Calculated properties

Compound & Space group & System & Functional & Result & lab value \\
\hline
Ga2MgCa & #123 & - & DFT (PBEsol) & electronic DOS in a window of about ±0.4 eV centered on the Fermi energy 0.333 states/eV per atom & - \\
K6ZnF12 & R-3 & - & DFT (r2SCAN) & total magnetic moment per atom 0.21 μB/atom & - \\
inverse trirutile Mn2TeO6 & #136 & - & r²SCAN+U & hole effective mass in the ab plane 3.2 m_e; c-axis hole effective mass 22 m_e & - \\
C18H16Cl2N4Pd & #2 & at 0.5 GPa & HSE06+D3 & volume per atom 10.2 Å^3/atom & C18H16Cl2N4Pd (P-1) at ambient pressure: volume = 10.83 Å³/atom (293 K, diffraction) \\
Rh2SrBaN2 & #115 & - & DFT (r2SCAN) & (ρλ)_max (worst transport axis) 128 ×10⁻¹⁶ Ω m² & - \\
CdPdSm & #189 & - & DFT (r2SCAN) & volume-normalised absorption cross-section of a small spherical particle in water over 400–700 nm 21 μm²/μm³; volume-normalised absorption cross-section of a small spherical particle in water over 700–1350 nm 6.4 μm²/μm³ & - \\
Nb2LiO5 & #9 & - & DFT (r2SCAN) & heat of formation -2.72 eV per atom & - \\
Li2CsSbS4 & #121 & - & hybrid DFT (HSE06) & computed lowest direct bandgap 3.37 eV; computed fundamental gap including spin–orbit effects 3.22 eV; computed minimum vertical band gap in the presence of SOC 3.36 eV & - \\